chalcostibite CuSbS$_2$ (Pnma) by DFT (PBEsol) -> enthalpy of formation -0.30 eV per atom; vs lab value: formation enthalpy -127 kJ/mol (at 298 K, by electromotive force measurements)
rhombohedral Ba$_2$NF (0001) covered by orthorhombic Mo$_2$C (101) by r²SCAN+rVV10 (remark: this method failed a lab check: work of separation) -> work of separation (WoS) 1.22 J/m²
Ni2Rh6Pd (C2/m) by DFT (r2SCAN) -> abs(C$_Q$) for Pd 11.1 MHz, Pd NQR frequency ν$_{NQR}$ (highest line) 3.06 MHz
ScNbMo4 (F-43m) by DFT (r2SCAN) -> interband part of Im ε(ω) at a photon energy of 0.5 eV 23, interband part of Im ε(ω) at a photon energy of 0.75 eV 28, interband part of Im ε(ω) at a photon energy of 1 eV 44, interband part of Im ε(ω) at a photon energy of 1.25 eV 53, interband part of Im ε(ω) at a photon energy of 1.5 eV 51, interband part of Im ε(ω) at a photon energy of 2 eV 41